ZrSiO4 [I41/amd] by r2SCAN, harmonic -> lowest zone-center optical phonon frequency from r2SCAN (imaginary modes shown as negative) 138 cm-1, highest zone-centre mode frequency from r²SCAN, neglecting LO–TO splitting 1011 cm-1, softest cell-doubling zone-boundary phonon in r2SCAN (imaginary frequencies given as negative) 101 cm-1, r2SCAN imaginary soft-mode frequency (most negative value, 0 if none) 0 cm-1, highest frequency in the r²SCAN phonon dispersion 1107 cm-1, first moment of the normalized r2SCAN phonon density of states 477 cm-1 [experiment: highest zone-centre phonon = 1008 cm⁻¹ (zircon, tetragonal, Raman spectroscopy)]